r2SCAN+rVV10 gives E-phase TiNiSi a −ε′/ε″ (1064 nm) of 0.00, an optical reflectivity at a wavelength of 1064 nm of 61 %, a visible light transmittance of a film 10 nm thick of 21 % and an absolute reflectance anisotropy between polarizations at 1064 nm of 11 points.

r2SCAN+D4 gives As4S4 in C2/c a volume of 25.4 A^3/atom. In experiments on it, the volume is 25.36 Å³/atom (diffraction).

GGA-PBE predicts that Li3GaP2 in Ibam has a calculated minimum direct band gap of 1.55 eV. Measurements on Li3GaP2 (Cmce) find a band gap of 2.18 eV (powder, UV-Vis reflectance).

r²SCAN predicts that Ni2ZrS4 in Cmmm has a formation energy from the elements of -0.93 eV per atom.

HSE gives Ca3SbP in Pnma a formation energy from the elements of -1.21 eV per atom.

PBE0 gives CaThF6 in P-6 a magnetic moment per atom of 0.00 μB/atom.

r2SCAN with independent particles and r2SCAN's gap, at long wavelengths gives Zr2Se3S in R-3m a zero-frequency birefringence at the independent-particle level of 0.155 and a n(0) (IPA) of 3.35.

r²SCAN gives Y3UN4 in Pm-3m a crystallographic density Dx of 7.93 g cm⁻³, an energy relative to competing phases of 44 meV per atom, an atomization energy per atom of 6.45 eV per atom and a total density of states (TDOS) at EF of 0.31 per eV per atom.

r²SCAN predicts that TiRe2 in I4/mmm has a magnetic moment per atom of 0.00 μB/atom.

r²SCAN predicts that Tl3BSe3 in P2_1/m has a magnetic moment per atom of 0.00 μB/atom.

optB88-vdW gives Cd5SeTe4 in R3m (-2.4% biaxial strain in the (0001) plane) a harmonic mean of the directional hole effective masses of 0.125 m_0.

WC predicts that BiIn2 in Fm-3m (constrained to the AuIn2 lattice) (remark: doubtful) has a density of states N(E) averaged over approximately EF ± 0.2 eV of 0.548 states/eV per atom.

GGA-PBE gives Ca4LaAs3 in I4/mcm a crystallographic density Dx of 3.89 g cm⁻³, an energy relative to competing phases of 105 meV per atom, an atomization energy per atom of 3.63 eV per atom and a total density of states (TDOS) at EF of 0.43 per eV per atom.

DFT-LDA gives Be2TeSe in P-4m2 a mixing enthalpy with respect to F-43m BeTe and F-43m BeSe of 38.44 meV per atom.

r²SCAN gives SrSn3 in Pm-3m a crystallographic density Dx of 6.47 g cm⁻³, an energy relative to competing phases of 73 meV per atom, an atomization energy per atom of 3.27 eV per atom and a total density of states (TDOS) at EF of 0.25 per eV per atom.

r²SCAN predicts that LiTm2PS2 in P-3m1 (remark: 4f moments left out) has a magnetic moment per atom of 0.00 μB/atom.

GGA-PBEsol predicts that ordered BeSe0.5S0.5 in P-4m2 ((4,4) superlattice) has a crystallographic density Dx of 3.453 g cm⁻³, a mean nearest-neighbor separation of 2.155 Å, a length of lattice vector a of 3.530 Å, a lattice parameter c of 19.92 Å, an avg. distance from Se to its 4 NNs of 2.200 Å and an avg. distance from S to its 4 NNs of 2.122 Å.

r²SCAN predicts that Na2SrCdSb2 in Pmn2_1 has a formation energy from the elements of -0.74 eV per atom.

spin-polarised G₀W₀@HSE06 predicts that La2CoMnO6 in R-3 (start: HSE06) has a HSE06+G0W0 offset of the lowest empty d level above the conduction band minimum of 0.00 eV.

GGA-PBEsol gives the Vac_{O}[0] defect (site 6 of 6) in ordered Al1.5Ga0.5O3 in Cm (30-site supercell) an average outward displacement of the defect's nearest neighbors of -0.045 Å and a maximum host-atom displacement of 0.216 Å.

PBEsol+DMFT at 600 K with a fixed double counting, paramagnetic gives Mn6PdAu2 in Immm (double counting: fixed, kelvin: 600) a paramagnetic DMFT band gap of 0.0 eV, a maximum persistent local moment μ_loc (one Cartesian component, paramagnetic DMFT) of 3.8 μ_B and a largest equal-time local moment ⟨m_z²⟩^(1/2) from dynamical mean-field theory (DMFT) of 3.86 μ_B.

HSE predicts that TlPdPS4 in P4_2/mcm has a calculated minimum direct band gap of 2.60 eV.

HSE06+D3 gives YCuTe2 in P6_3mc a formation energy from the elements of -1.08 eV per atom.

r²SCAN gives Li3LaSb2 in P-3m1 a crystallographic density Dx of 4.80 g cm⁻³, an energy relative to competing phases of -29 meV per atom and an atomization energy per atom of 3.33 eV per atom.